Calculated properties

r²SCAN gives trigonal Sr2Cl in P-3m1, trigonal a density of 3.07 g/cm³, a crystal binding energy relative to isolated atoms of 2.97 eV per atom and a N(E_F) of 0.176 per eV per atom.
r²SCAN gives tetragonal CaZnO2 in I41/amd, tetragonal a volume per atom of 12 A^3/atom.
GGA-PBEsol predicts that Mg3S2Se in R3 has an average electron effective mass of 0.23 m_e.
GGA-PBE predicts that matlockite-type BaFCl in P4/nmm, tetragonal has a volume per atom of 24 A^3/atom. In the lab, it shows a volume of 23.56 Å³/atom (diffraction).
GGA-PBE gives C15 ZrMo2 in Fd-3m (+1.2% biaxial strain in the (001) plane) a volume per atom of 19 A^3/atom. Experiment gives unstrained ZrMo2 (Fd-3m) a volume of 18.36 Å³/atom (diffraction).
HSE predicts that orthorhombic TlInI2 in Pmma, orthorhombic has a theoretical band gap of 1.9 eV.
PET-OMat-S (machine-learned potential) predicts that Mo2TaWN2 in P4mm has a lowest ω_opt(Γ) (< 0 if imaginary) of 102.6 cm-1.
GGA-PBE predicts that tetragonal CaUTe2 in P4/mmm, tetragonal has a largest atomic magnetic moment of 2.85 μ_B, a net magnetization of 0.00 T, an absolute spin polarisation at the Fermi level of 0.0 % and an energy of the lowest non-ferromagnetic order relative to the ferromagnetic state of -5.8 meV per magnetic atom.
r2SCAN+U predicts that orthorhombic FeCr2Cl6 in Pnnm, orthorhombic has a ΔE_f of -1.3 eV per atom.
r²SCAN gives tetragonal HfZrW2N4 in I-4m2, tetragonal a theoretical band gap of 0.0 eV.
GGA-PBEsol gives Y3Fe2Al3O12 in Ia-3d (compare: mixture) a PBEsol band gap of 1.00 eV.
r²SCAN predicts that orthorhombic PbBi2O3(TeO3) in Cmc21, orthorhombic has a theoretical band gap of 2.7 eV.
r²SCAN gives monoclinic NiFe3V2O8 in C2/m, monoclinic a largest atomic magnetic moment of 3.76 μ_B, a net magnetization of 0.64 T, an absolute spin polarisation at the Fermi level of 100 % and an energy of the lowest non-ferromagnetic order relative to the ferromagnetic state of -208 meV per magnetic atom.
r²SCAN gives CrP2 in Pnnm a net magnetic moment μ of 0.0 μB per atom.
GGA-PBE gives monoclinic Bi4AsO4Br in C2/m, monoclinic (under uniaxial strain of -3% in the [100] direction) a cell parameter a of 12.54 angstrom, a b-axis length of 3.956 angstrom, a unit-cell parameter c of 8.189 angstrom, a density of 8.877 g/cm³, a ⟨d_NN⟩ of 2.431 angstrom and a shortest Br–X distance (X in the first shell) of 3.322 angstrom.
GGA-PBE predicts that cubic plutonium monosulfide in Fm-3m, cubic has a theoretical band gap of 0.0 eV. Experiment gives it a band gap of 0.24 eV.
r²SCAN gives rhombohedral NaNSe3 in R-3c, rhombohedral an electronic density of states near the Fermi level (within about 0.2 eV) of 0.710 states/eV per atom.
HSE predicts that LiCu3O2 in Ibam has a theoretical min. direct gap of 1.89 eV.
GGA-PBEsol gives Fe substituting for Ni (next to 1 Au, 3 Cu, 6 Ni and 4 Sn) in rhombohedral Ni4AuCuSn2 in R-3m, rhombohedral (25% Fe substitution) a cell parameter a of 4.246 angstrom, a unit-cell parameter c of 21.03 angstrom, an average distance from the impurity site to the 14 nearest atoms of 2.758 angstrom and a lattice volume change on a per-atom basis of 1.051 %.
GGA-PBEsol predicts that neutral B in an interstitial position in trigonal Ti2HfCN2 in P3m1, trigonal (24-atom supercell) has a largest host-atom relaxation distance of 0.444 angstrom.
PET-MAD-S 1.6+D3(BJ) (machine-learned potential) gives a sheet of alpha-PtO2 in P-3m1 (3 layers) a cleavage energy of 0.5 J m-2.
r²SCAN predicts that monoclinic LiBiO2 in C2/c, monoclinic has a density of 6.08 g/cm³, an energy above the lowest-energy combination of other phases of 55 meV atom⁻¹ and a crystal binding energy relative to isolated atoms of 3.93 eV per atom.
a learned potential, which relaxed it where DFT didn't predicts that cubic Li6CuZn in Fm-3m, cubic has a volume after relaxation with a machine-learning potential only of 16.09 A^3/atom, a MLIP formation energy of the MLIP-relaxed structure of 0.004 eV per atom and a ML-predicted energy above hull at the ML-relaxed geometry of 51 meV atom⁻¹.
rev-vdW-DF2 gives a sheet of trigonal ScGe2SbS5 in P3m1, trigonal (N = 2 layers) a cleavage energy of 0.4 J m-2.